First-principles data

Calculations on Zr2Co in I4/mcm with a learned potential, quasi-harmonic to first order, at constant pressure, on a structure that the potential relaxed and DFT didn't yield a Cp at 300 K (MLIP) of 72.3 J/(mol K).
With PET-OMAD, harmonic (on a structure that the potential relaxed and DFT didn't), we obtain for AgIn2Te3I in Cm (element: In) a MLIP ratio of the top to the bottom of the first phonon gap (1 if gapless) of 1.19, an EZP (ML potential) of 17.9 meV per atom, a vibrational contribution to the entropy at T = 298 K (ML potential) of 344.4 J/(mol K), a constant-volume heat capacity CV at 298 K (MLIP, harmonic approximation) of 170.8 J/(mol K) and an average vibrational frequency of In from a machine-learning potential of 108 1/cm.
With PBEsol, harmonic, at constant volume, we obtain for Cs1 Cu1 Mo1 Se4 in I-4 (element: Cs) a vibrational heat capacity at 298 K from PBEsol harmonic phonon calculations of 165.2 J/(mol K).
Calculations on C2 Lu1 Mn1 in P63/mmc with a learned potential, quasi-harmonic to first order, at constant pressure, on a structure that the potential relaxed and DFT didn't yield a Cp at 300 K (MLIP) of 76.0 J/(mol K).
With DFT (PBE), we obtain for B2 RuAl in Pm-3m an orientation-averaged linear thermal expansion coefficient αL(300 K) of 8.499 ×10⁻⁶ K⁻¹, a Grüneisen parameter at 300 K of 1.860, an isobaric heat capacity at 300 K of 46.38 J/(mol K) and an entropy (298.15 K) of 52.70 J/(mol K).
With r2SCAN+rVV10, harmonic, at constant volume, we obtain for PrPdSb2 in P4/nmm an isochoric heat capacity at 298 K from r2SCAN harmonic lattice dynamics of 97.2 J/(mol K).
With DFT (PBEsol), we obtain for half-Heusler MgPdSb a lowest optical phonon frequency at Γ (imaginary shown as negative) of 150.5 1/cm, an orientation-averaged linear thermal expansion coefficient αL(300 K) of 12.59 ×10⁻⁶ K⁻¹, a Grüneisen parameter at 300 K of 1.778, an isobaric heat capacity at 300 K of 73.35 J/(mol K) and an entropy (298.15 K) of 106.95 J/(mol K).
With a learned potential, harmonic, at constant volume, on a structure that the potential relaxed and DFT didn't, we obtain for Ba1 Bi1 Ca1 H1 in P-6m2 (element: Ba) a constant-volume heat capacity CV at 298 K (MLIP, harmonic approximation) of 84.4 J/(mol K).
With DFT (PBEsol), we obtain for hcp Tc in P63/mmc an orientation-averaged linear thermal expansion coefficient αL(300 K) of 7.033 ×10⁻⁶ K⁻¹, a CTE perpendicular to c at 300 K of 7.402 ×10⁻⁶ K⁻¹, a linear thermal expansion coefficient parallel to the c axis at 300 K of 6.295 ×10⁻⁶ K⁻¹, a Grüneisen parameter at 300 K of 2.415, an isobaric heat capacity at 300 K of 24.65 J/(mol K) and an entropy (298.15 K) of 32.55 J/(mol K). Experimentally, it has a linear thermal expansion coefficient of 8.1 10⁻⁶/K (300 K, average over crystal axes), a linear thermal expansion coefficient of 8.06 10⁻⁶/K (hcp), a linear thermal expansion coefficient of 7.06 10⁻⁶/K (hcp, along c) and a heat capacity of 23.8 J/(mol K) (hcp).
With a learned potential, harmonic, on a structure that the potential relaxed and DFT didn't, we obtain for Ga1 P1 Si2 in R3m a MLIP ratio of the top to the bottom of the first phonon gap (1 if gapless) of 1.03, an EZP (ML potential) of 55.6 meV per atom and a vibrational contribution to the entropy at T = 298 K (ML potential) of 88.0 J/(mol K).
Calculations on cubic Mg2Sn (under 1 GPa) with PET-OMAD-S (machine-learned potential) yield a lowest optical phonon frequency at Γ (imaginary shown as negative) of 190.6 1/cm, an orientation-averaged linear thermal expansion coefficient αL(300 K) of 16.57 ×10⁻⁶ K⁻¹, a Grüneisen parameter at 300 K of 1.467, an isobaric heat capacity at 300 K of 72.24 J/(mol K) and an entropy (298.15 K) of 104.58 J/(mol K). In experiments on Mg2Sn (Fm-3m) at ambient pressure, the linear thermal expansion coefficient is 16 10⁻⁶/K (300 K), the Grüneisen parameter is 1.27 (high-temperature value, thermal expansion), the heat capacity is 72.5 J/(mol K) (300 K) and the standard entropy is 101.5 J/(mol K) (298 K).
Calculations on Hf1 O1 Si1 in P4/nmm with PET-OMAD-S (machine-learned potential) yield an entropy (298.15 K) of 71.67 J/(mol K).
Calculations on L21 LaCu2In with r2SCAN, harmonic, at constant volume yield an isochoric heat capacity at 298 K from r2SCAN harmonic lattice dynamics of 97.6 J/(mol K).
Calculations on LiLaPo2 in R-3m (temperature: 300) with self-consistent phonons (a learned potential corrected by PBEsol, on DFT's structure as the potential relaxed it when warm) yield a SCPH phonon entropy at 300 K using a machine-learned potential corrected to PBEsol of 189.2 J/(mol K) and a lowest dynamically stable temperature from SCPH with a PBEsol-corrected potential of 0.0 K.
With PET-MAD, anharmonic (SCPH), at 300 K, on a structure that the potential relaxed and DFT didn't, we obtain for GeB5O7F3 in Cc (temperature: 300) a MLIP-based SCPH volume V at T = 300 K of 10.79 A^3/atom and a lattice vibrational entropy at T = 300 K (SCPH, ML force field) of 219 J/(mol K).
Calculations on Ca4 Mn1 O6 in R-3c (element: Ca) with harmonic phonons (r2SCAN, with PBE+U's Born charges) yield an ω_upper/ω_lower of the lowest phonon gap (r2SCAN, 1 if none) of 1, a zero-point energy EZP from r2SCAN phonons of 61.9 meV per atom, a r2SCAN vibrational entropy at 298 K of 206 J/(mol K), an isochoric heat capacity at 298 K from r2SCAN harmonic lattice dynamics of 218 J/(mol K), an average vibrational frequency of Ca (r2SCAN) of 229 1/cm and a r²SCAN average force constant of calcium of 144 N/m.
Calculations on Cr1 O4 Pr1 Sr1 in I4mm with PBEsol, harmonic yield a PBEsol vibrational entropy S_vib at 298 K of 154.7 J/(mol K), a minimum phonon wavenumber over wave vectors that double the unit cell (DFT-PBEsol, negative when imaginary) of 54 1/cm, a PBEsol maximum zone-center phonon frequency without the nonanalytic term of 651 1/cm, an average phonon wavenumber in GGA-PBEsol of 310 1/cm, a PBEsol zero-point energy of 57.6 meV per atom and an upper bound over lower bound of the lowest phononic bandgap from DFT-PBEsol (taken as 1 without a gap) of 1.09.
Calculations on Al4 Ni3 Rh1 in Im-3m with DFT (PBEsol) yield an orientation-averaged linear thermal expansion coefficient αL(300 K) of 11.31 ×10⁻⁶ K⁻¹, a Grüneisen parameter at 300 K of 1.989, an isobaric heat capacity at 300 K of 185.04 J/(mol K) and an entropy (298.15 K) of 211.52 J/(mol K).
Calculations on SrFI in P4/nmm with DFT (PBEsol) yield a lowest optical phonon frequency at Γ (imaginary shown as negative) of 57.49 1/cm, an orientation-averaged linear thermal expansion coefficient αL(300 K) of 22.20 ×10⁻⁶ K⁻¹, a Grüneisen parameter at 300 K of 0.580, an isobaric heat capacity at 300 K of 71.94 J/(mol K) and an entropy (298.15 K) of 116.97 J/(mol K).
With DFT (PBEsol), we obtain for hexagonal-diamond Ge a lowest optical phonon frequency at Γ (imaginary shown as negative) of 41.57 1/cm, an orientation-averaged linear thermal expansion coefficient αL(300 K) of 5.850 ×10⁻⁶ K⁻¹, a CTE perpendicular to c at 300 K of 5.620 ×10⁻⁶ K⁻¹, a linear thermal expansion coefficient parallel to the c axis at 300 K of 6.309 ×10⁻⁶ K⁻¹, a Grüneisen parameter at 300 K of 0.710 and an isobaric heat capacity at 300 K of 23.20 J/(mol K). In experiments on Ge (Fd-3m), the linear thermal expansion coefficient is 5.6 10⁻⁶/K (273 to 373 K), the linear thermal expansion coefficient is 5.75 10⁻⁶/K (273 to 373 K), the linear thermal expansion coefficient is 6.1 10⁻⁶/K (273 to 373 K), the Grüneisen parameter is 0.76 (high-temperature value, thermal expansion) and the heat capacity is 23.4 J/(mol K) (293 K, listed as c_v).
Calculations on zinc-blende GaN with PET-OMAD-S (machine-learned potential) yield an orientation-averaged linear thermal expansion coefficient αL(300 K) of 4.106 ×10⁻⁶ K⁻¹, a Grüneisen parameter at 300 K of 0.848, an isobaric heat capacity at 300 K of 35.94 J/(mol K) and an entropy (298.15 K) of 33.54 J/(mol K). As measured, GaN (P63mc) has a standard entropy of 36.4 J/(mol K) (at 298 K, by low-temperature heat-capacity calorimetry). As measured, GaN (hexagonal, P63mc) has a linear thermal expansion coefficient of 5.59 10⁻⁶/K. As measured, GaN (wurtzite, P63mc) has a heat capacity of 35.3 J/(mol K) (300 K).
With DFT (PBEsol), we obtain for zinc-blende AlP in F-43m an orientation-averaged linear thermal expansion coefficient αL(300 K) of 2.874 ×10⁻⁶ K⁻¹, a Grüneisen parameter at 300 K of 0.448, an isobaric heat capacity at 300 K of 41.32 J/(mol K) and an entropy (298.15 K) of 42.46 J/(mol K). In the lab, it shows a linear thermal expansion coefficient of 4.5 10⁻⁶/K (300 K), a heat capacity of 42.2 J/(mol K) (zincblende) and a standard entropy of 47.3 J/(mol K) (zincblende, 298.15 K).
With DFT (PBEsol), we obtain for antifluorite K2Se in Fm-3m an orientation-averaged linear thermal expansion coefficient αL(300 K) of 27.41 ×10⁻⁶ K⁻¹, a Grüneisen parameter at 300 K of 1.307, an isobaric heat capacity at 300 K of 75.57 J/(mol K) and an entropy (298.15 K) of 133.02 J/(mol K).
With PET-MAD, harmonic (on a structure that the potential relaxed and DFT didn't), we obtain for B1 Ca2 N5 in R-3m a MLIP ratio of the top to the bottom of the first phonon gap (1 if gapless) of 1.37, an EZP (ML potential) of 94.5 meV per atom, a vibrational contribution to the entropy at T = 298 K (ML potential) of 159.2 J/(mol K) and a constant-volume heat capacity CV at 298 K (MLIP, harmonic approximation) of 138.4 J/(mol K).